DFT results

r2SCAN run on B2 TiRu (Pm-3m) finished: atomic volume = 14.5 Å3/atom [experimental value: volume 14.47 Å³/atom (diffraction)]
PBEsol run on N4NbTi3 (Pm-3m) finished: wavenumber of the lowest-lying optical phonon at the Brillouin zone centre (negative if imaginary) = 197.7 cm⁻¹, electron-phonon coupling parameter = 0.998, electron mean free path λ (300 K) = 2.854 nm
r²SCAN+U run on CeSnF7 (P21) finished: calculated smallest direct band-gap energy Eg,dir = 2.00 eV
r2SCAN run on Co2As (P-62m) finished: magnetization M = 0.37 μB per atom
r2SCAN run on BiSbSnTe4, sheet finished: E_vac − E_VBM = 5.01 eV
GW (G₀W₀@PBE) run on α-aluminum hydride, at p = 15 GPa finished: calculated Eg (direct) = 5.383 eV [experimental value: AlH3 (R-3c) at ambient pressure: optical gap 3.72 eV (powder, UV-vis diffuse reflectance absorption edge)]
MACE-MPA-0 (machine-learned potential) run on AgMgP (Pnma) (remark: without LO-TO splitting) finished: highest-frequency Γ mode without LO–TO splitting = 279 cm⁻¹
r2SCAN run on NbPtSn (F-43m) finished: calculated density = 10.93 g/cm³, decomposition energy ΔEd (compound minus competing phases) = 160 meV atom⁻¹, cohesive energy Ec = 5.55 eV atom⁻¹, DOS at EF = 0.91 per eV per atom
PBE run on (111)-oriented InLu surface (P4/mmm) finished: surface energy γ = 1.06 J m-2
PBEsol run on Sc2GaN3 (I4/mmm) finished: wavenumber of the lowest-lying optical phonon at the Brillouin zone centre (negative if imaginary) = 55.04 cm⁻¹
PBE+D3(BJ) run on ordered W0.5Mo0.5Te2 (Cm), at p = 1 GPa (remark: doubtful) finished: total (electronic + ionic) dielectric constant = 19.2
r2SCAN run on rock-salt cadmium oxide, at p = 6 GPa finished: atomic volume = 12.7 Å3/atom [experimental value: CdO (Fm-3m) at ambient pressure: volume 12.94 Å³/atom (diffraction)]